Computed values

When KRb3Ni2O4 in Amm2 (-1.2% biaxial strain in the (001) plane) is calculated with HSE06, the max. atomic spin moment m$_{s}$ is 1.414 Bohr magnetons.

When NiMnF$_{4}$ in Cmmm, #65 is calculated with RPBE, the max. atomic spin moment m$_{s}$ is 4.045 Bohr magnetons.

When Fe2SSe in P21/m is calculated with PBE, the max. atomic spin moment m$_{s}$ is 2.605 Bohr magnetons.

We ran PBEsol+U on FeMgS$_{2}$O$_{8}$ in C2/m, #12 (SL with (m, n) = (1, 1)) and found that its max. atomic spin moment m$_{s}$ is 3.736 Bohr magnetons.

When R-phase FeBiO$_{3}$ is calculated with mBJ, the max. atomic spin moment m$_{s}$ is 4.012 Bohr magnetons. When FeBiO3 (R3c) is measured, the ordered moment is 3.75 μB (R3c, for Fe).

When Ni$_{3}$SrO$_{4}$ in R$\bar{3}$c, #167 is calculated with PBE+U, the max. atomic spin moment m$_{s}$ is 1.740 Bohr magnetons.

When MnCdS$_{2}$ in P3m1, #156 is calculated with AM05, the max. atomic spin moment m$_{s}$ is 4.320 Bohr magnetons.

We ran PBE+U on NiLaBaO$_{4}$ in Cmcm, #63 and found that its max. atomic spin moment m$_{s}$ is 1.470 Bohr magnetons.

When Ni2TiVO6 in R3 is calculated with PBE+U, the max. atomic spin moment m$_{s}$ is 1.780 Bohr magnetons.

We ran PBEsol on the (10-11) surface of Gd2O2Se in P-3m1 (12.0 Å film) and found that its max. atomic spin moment m$_{s}$ is 6.782 Bohr magnetons.

When Cr$_{2}$K$_{3}$RbF$_{12}$ in P$\bar{4}$m2, #115 is calculated with PBE+U, the max. atomic spin moment m$_{s}$ is 2.010 Bohr magnetons.

When TlFeGaF6 in P42nm is calculated with PBE+U, the max. atomic spin moment m$_{s}$ is 3.790 Bohr magnetons.

When Mn3PtAs in P-4m2 is calculated with r2SCAN (remark: doubtful: two programs disagree under PBEsol), the max. atomic spin moment m$_{s}$ is 4.111 Bohr magnetons.

We ran PBEsol on CoCuYBaO$_{5}$ in P4mm, #99 (+1% uniaxial strain parallel to [100]) and found that its max. atomic spin moment m$_{s}$ is 0.172 Bohr magnetons, its strain energy is 0.708 meV atom⁻¹ and its uniaxial stress σ (positive in tension) is 1.998 GPa.

We ran rev-vdW-DF2 on a two-dimensional (2D) nanosheet of Cr$_{2}$Se$_{2}$Te (double layer, no relative rotation, tellurium above deeper-lying selenium) and found that its max. atomic spin moment m$_{s}$ is 3.006 Bohr magnetons.

When ErRh3C in Pm-3m is calculated with LDA, the max. atomic spin moment m$_{s}$ is 2.814 Bohr magnetons.

When CoRuBi$_{2}$O$_{6}$ in C2/m, #12 (P = 3 GPa) is calculated with HSE06 (remark: doubtful), the max. atomic spin moment m$_{s}$ is 2.578 Bohr magnetons.

When SnVS$_{4}$ in P3m1, #156 (-2.25% (0001) biaxial strain, out-of-plane dimension fixed) is calculated with PBEsol, the max. atomic spin moment m$_{s}$ is 1.014 Bohr magnetons.

We ran PBE+U on CrNaO$_{2}$ in C2/m, #12 (ε$_{biax}$ = -1.5% in the (001) plane) and found that its max. atomic spin moment m$_{s}$ is 2.772 Bohr magnetons.

We ran HSE06 on a two-dimensional (2D) nanosheet of CoCl$_{2}$ and found that its max. atomic spin moment m$_{s}$ is 2.653 Bohr magnetons.

When Rh$_{2}$CoO$_{4}$ in Fd$\bar{3}$m, #227 (ε$_{biax}$ = +2% in the (001) plane) is calculated with BLYP, the max. atomic spin moment m$_{s}$ is 2.242 Bohr magnetons. When unstrained Rh2CoO4 (cubic spinel, Fd-3m) is measured, the ordered moment is 3.11 μB (for Co, 4 K, neutron powder diffraction).

We ran PBE+U on W$_{4}$EuSi$_{2}$ in Pnnm, #58 and found that its max. atomic spin moment m$_{s}$ is 6.660 Bohr magnetons.

When Mn$_{2}$La$_{2}$SiO$_{7}$ in P2$_{1}$2$_{1}$2, #18 is calculated with PBE+U, the max. atomic spin moment m$_{s}$ is 4.500 Bohr magnetons.

When NiNa$_{2}$O$_{2}$ in P$\bar{3}$m1, #164 is calculated with HSE06, the max. atomic spin moment m$_{s}$ is 1.463 Bohr magnetons.